crystal, symmetry, system, method, result, lab value
AgCuZnSnTe4, I-4, "Ti_Sn center, 1 of 4 replaced", r2SCAN meta-GGA, lattice parameter a 6.251 Å; c lattice constant 12.30 Å; mean distance between the dopant and its 4 nearest neighbours 2.647 Å; relative change in mean atomic volume -1.470 %, -
pyrite-type SiP2, Pa-3, -, LAK, lattice parameter a 5.743 Å, a = 5.705 Å (pyrite)
Pd5Sn, R32, -, r2SCAN meta-GGA, lattice parameter a 4.837 Å; c lattice constant 13.89 Å; calculated density 11.53 g/cc; average nearest-neighbor distance 2.789 Å, -
Si2GeSn, P3m1, "Bi_Sn center (next to 3 Ge and 1 Si), 1 of 12 replaced", r2SCAN meta-GGA, lattice parameter a 4.108 Å; c lattice constant 20.02 Å; mean distance between the dopant and its 4 nearest neighbours 2.694 Å; relative change in mean atomic volume 0.735 %, -
In4GaAs5, Imm2, -, r2SCAN meta-GGA, lattice parameter a 4.253 Å; b 21.30 Å; c lattice constant 6.023 Å; calculated density 5.501 g/cc; average nearest-neighbor distance 2.569 Å, -
Mo2V2S3Te5, P3m1, -, rVV10, lattice parameter a 3.462 Å; c lattice constant 26.69 Å, -
CsVO3, Pbcm, -, vdW-DF3-opt2, lattice parameter a 5.388 Å; b 12.116 Å; c lattice constant 5.787 Å, "a = 5.393, b = 12.249, c = 5.786 Å (diffraction, on the paper's own axes)"
InGa3Se4Te2, Cm, -, r2SCAN meta-GGA, lattice parameter a 13.27 Å; b 4.056 Å; c lattice constant 11.87 Å; calculated density 5.123 g/cc; average nearest-neighbor distance 2.452 Å; β (conventional cell) 114.7 deg, -